Experiments find that Ba2YCu3O7 (Pmmm, Z = 1, diffraction) has a unit cell volume of 172.8 Å³.

Experiments find that Si2CN4 (Aea2, Z = 4, powder, diffraction) has a unit cell volume of 355.3 Å³.

Experiments find that Co2As (P-62m, Z = 12, diffraction) has a unit cell volume of 446.4 Å³.

Experiment gives NaF (villiaumite, Fm-3m, Z = 4, annealed) a unit cell volume of 99.12 Å³.

Experiments find that DyVO4 (I41/amd, 24 atoms per cell, powder XRD) has a unit cell volume of 318.9 Å³.

Experiments find that Gd2CuSe4O12 (P21/c, Z = 2, diffraction) has a unit cell volume of 558.7 Å³.

Experiments find that CuH14C5N2Cl4 (P212121, Z = 4, 293 K, diffraction) has a unit cell volume of 1144 Å³.

Experiments find that CdS (wurtzite, P63mc, Z = 2, 300 K) has a unit cell volume of 101.3 Å³.